Computed values

crystal  space group  case  theory  Curie temperature by the fit to orders [K]  observed
MnVO3  Cmcm  transition: Curie  r2SCAN+U fit to orders, Monte Carlo  73  MnVO3 (triclinic ilmenite (phase I), P-1): Curie temperature = 70 K
Mg2CrRuO6  R3  transition: Curie  r2SCAN+U fit to orders, Monte Carlo  192  -
FeIrF6  R-3, rhombohedral  -  r2SCAN+U fit to orders, Monte Carlo  8  -
CoVO3  Cmcm, orthorhombic  transition: Curie  r2SCAN+U fit to orders, Monte Carlo  60  -
monoclinic BiMnO3  C2/c, monoclinic  transition: Curie  r2SCAN+U fit to orders, Monte Carlo  273  Curie temperature = 100 K (roughly, by magnetometry, on a single crystal)
rhombohedral La2NiMnO6  R-3, rhombohedral  -  r2SCAN+U fit to orders, Monte Carlo  259  La2NiMnO6 (phase not stated): Curie temperature = 285 K (quenched from 1000 C)
K2CrCl4  Cmce  -  r2SCAN+rVV10 fit to orders, Monte Carlo  235  -